tetragonal CaMoO₄(001)/kesterite Cu₂ZnSnS₄(001), fit 2; r²SCAN+rVV10; work of separation 0.696 J/m²; shortest distance across 2.08 Å; interface dipole -0.517 eV
Sn1 Ti2 W1 (space group P4/mmm), 119Sn Mössbauer spectrum; r2SCAN; isomer shift against CaSnO3 or SnO2 (Sn) 1.61 mm/s; quadrupole splitting (Sn) 0.52 mm/s; field gradient Vzz (Sn) -6.33 ×10²¹ V/m²; field gradient's asymmetry (Sn) 0.00
ScHfIrCu (space group F-43m); vdW-DF3-opt2; density of states within about 0.2 eV of the Fermi level 0.692 states/eV per atom; mean Fermi velocity 4.044 10⁵ m/s
Fe1 Ni1 Zn1 (space group I4mm); r2SCAN (remark: metallic, and in good metals electrons carry most of the heat); bulk over shear modulus 2.13; longitudinal sound speed 5.51 km/s; transverse sound speed 2.96 km/s; mean sound speed 3.30 km/s; Debye temperature 432 K; minimum lattice thermal conductivity 1.2 W/(m K)
monoclinic HfO₂ (space group P2₁/c), Sc–Y complex (Sc_Hf–Y_Hf); r2SCAN; transition level above valence band (0/-2) 0.33 eV
As3 Sb2 Te1 Y6 (space group C2/m); r²SCAN+rVV10; shear modulus 50.1 GPa; Young's modulus 123 GPa; Poisson ratio 0.23; density 5.83 g/cm³; hydrostatic bulk modulus 75.3 GPa; universal anisotropy index 0.75
amorphous Al₂O₃ covered by Cd₃Zn; r2SCAN (remark: a learned potential made the glass); work function of the parted electrode 3.843 eV; unrelaxed work of separation 0.517 J/m²
Ba1 Pd2 S4 (space group P2₁/m), Pd vacancy, Wyckoff position 2e (0.52, 0.25, 0.01), at the chemical potential limit most favorable to the defect; r²SCAN with HSE06 band edges (remark: further charges may be stable); formation energy with Fermi level at valence band top (charge +2) 0.85 eV; formation energy with Fermi level at valence band top (charge -1) 2.50 eV; formation energy with Fermi level at valence band top (charge -2) 3.94 eV
PdSO4 (space group C2/c), self-trapped hole; r2SCAN (remark: no self-trapped carrier was found); trapping energy 0.00 eV
Ac1 Cl1 S1 (space group F4̄3m), +0.5% equibiaxial strain in (111); HSE06; lowest optical phonon at the zone centre (negative if imaginary) 148.8 cm⁻¹
antifluorite Mg₂Si; rVV10; longitudinal speed of sound 7.57 km/s; transverse speed of sound 4.77 km/s; Debye temperature 563 K; vs expt.: Debye temperature 578 K (from elastic constants, from measured elastic constants)
C₅H₅N₂NaO₄ (space group P1̄), holes; r²SCAN + SOC; Seebeck coefficient at 300 K (doping 1e+18 per cm³) 649 μV/K; Seebeck coefficient at 300 K (doping 1e+19 per cm³) 451 μV/K; Seebeck coefficient at 300 K (doping 1e+20 per cm³) 254 μV/K; Seebeck coefficient at 300 K (doping 1e+21 per cm³) 69 μV/K
DyCd2SbO6 (space group R3); r²SCAN shifted to the HSE06 gap (remark: 4f levels left out); onset of direct absorption at 1 per μm 4.10 eV; theoretical onset above band gap 0.63 eV; onset of direct absorption at 10 per μm 4.66 eV; direct absorption at 589 nm 0.00 per μm; efficiency of an ideal solar cell 0.5 μm thick by direct absorption 0.2 %
Rb2GeSe2O8 (space group R-3m); PBEsol (remark: without LO-TO splitting); top optical phonon 927 cm-1
MgNi6Sb (space group Pmm2); r2SCAN; states at Fermi level with spin-orbit coupling 0.68 per eV per atom
Ca1 Cs1 Cu1 H4 (space group P2₁/m); HSE06; theoretical least direct gap 3.79 eV; theoretical band gap with spin-orbit coupling 3.41 eV
InGa2Al3P6 (space group P3m1); PET-OMAD-S (machine-learned potential); lowest optical phonon at the zone centre (negative if imaginary) 39.92 cm⁻¹
CuZn2GaS4 (space group I-42m), at 600 K; r2SCAN; cubic forces at classical thermal displacements percent of harmonic 28; four phonon percent of heat carrying phonons scattering 25; tunnelling percent of conductivity 4
Zn3SnF8 (space group Cm); r2SCAN; electrons per atom (filled shells, F 2p) 5.7; band centre from the valence band top (filled shells, F 2p) -3.57 eV
At1 O8 Rb1 S2 (space group C2/m); r2SCAN; mean Bader basin volume (Rb) 26.1 Å³; mean Bader basin volume (S) 3.8 Å³; mean Bader basin volume (At) 28.6 Å³; mean Bader basin volume (O) 17.4 Å³
Cu3 Li1 Mn1 Te4 (space group P4̄3m); r2SCAN; energy of formation -0.33 eV/atom
film of cubic GaAs(110) on cubic MgAl₂O₄(110); r²SCAN+rVV10 with HSE06 band edges; valence offset (film less substrate) 4.06 eV; conduction offset (film less substrate) -1.90 eV
K4 S5 U1 (space group I4); r²SCAN+rVV10 shifted to the HSE06 gap; theoretical onset above band gap 0.24 eV; onset of direct absorption at 10 per μm 2.65 eV; direct absorption at 589 nm 0.00 per μm; efficiency of an ideal solar cell 0.5 μm thick by direct absorption 11.3 %
Al1 O4 P1 (space group Cmmm), in the AlAsO₄ lattice; PBEsol; theoretical band gap 1.64 eV; vs expt.: unstrained Al1 O4 P1 (phase not stated): optical gap 8.1 eV